First-principles data

At the PBEsol+U+V (U and V by linear response) level, KNiCrF<sub>6</sub> (space group F-43m) (element: Ni) shows a maximum local magnetic moment (PBEsol+U+V) of 2.42 μ_B.
At the PBEsol level, delta′-niobium nitride (-1% isotropic strain within the (0001) plane) shows an average volume per atom of 10 Å^3/atom. When unstrained NbN (P63/mmc) is measured, the volume is 10.55 Å³/atom (diffraction).
According to PBEsol, GaBP2 (space group R3m) (+1.5% uniaxial strain along [11-20]) has a unit cell dimension a of 3.512 angstrom, a lattice parameter c of 17.55 angstrom, a density of 3.752 g/cc, a mean nearest-neighbour distance of 2.067 angstrom, a distance from boron to the closest atom in its first coordination shell of 1.955 angstrom and a largest B–ligand distance in the first coordination shell of 2.132 angstrom.
At the r2SCAN with spin-orbit coupling level, Zn2Al3Sb3Se2 (space group Imm2) shows a CBM Rashba splitting parameter calculated with r²SCAN of 0.20 eV Å, a fraction of the CBM spin texture along a single axis (r2SCAN) of 54 %, an overall single-axis fraction of the CBM spin texture (r2SCAN) of 54 % and a valley splitting energy at the top of the valence band with the r2SCAN meta-GGA of 0.000 meV.